Calculated properties

GaMn3 in Fm-3m by PBEsol+DMFT (remark: not the ground state) → largest long-lived d-shell local moment in the paramagnetic state 3.512 μ_B, maximum equal-time d-shell moment 3.685 μ_B
WTaLiO6 in R3 by r2SCAN → theoretical density 7.46 g/cm³, energy relative to competing phases 16 meV/atom, E_coh 6.49 eV atom⁻¹
Al2YbGe2 in P-3m1, (10-12) surface plane, top layer Ge, then Al by r2SCAN → surface energy per unit area 0.98 J m-2
ZnMn7N2 in P4/mmm by r2SCAN → interband ε2 at 3 eV 13, interband ε2 at 5 eV 9.2
NiWO4 in P2/c, +2% biaxial strain in the (001) plane by HSE06 (remark: not the ground state) → volume 11.0 Å^3/atom; vs experimental value: unstrained NiWO4 (P2/c): volume = 10.65 Å³/atom (diffraction)
ZnSb2O6(100) with an Au(100) overlayer by r2SCAN+rVV10 with HSE06 band edges (remark: this method failed a lab check: a barrier's change between two metals on one substrate) → n-type SBH -0.0564 eV, p-type SBH 2.87 eV
Ta2MoSi2C5 in P3m1, neutral Si vacancy (site 2 of 2), 40-atom cell by WC → N(E) within ~0.4 eV of EF 0.423 states/eV per atom
Pt3CoSc4 in Pmmm by r2SCAN → normalized volume derivative of the magnetic moment, (V/M)(dM/dV) 0.93, bulk modulus B 138 GPa
YLaTe6 in Amm2 by r2SCAN+rVV10 → Fermi-level DOS including spin-orbit effects 0.21 per eV per atom
Ga3NaTe5 in R32 by r2SCAN+rVV10 → mean Bader charge on sodium atoms 0.85 e, mean Bader charge on gallium atoms 0.68 e, mean Bader charge on tellurium atoms -0.58 e
zinc-blende InP in F-43m, interstitial Ca (Ca_i) diffusion, charge state +2 by HSE06 → energy barrier for three-dimensional migration 1.38 eV
Gd2SiO4(CO3) in P-1 by r2SCAN → calculated Eg (direct) 4.51 eV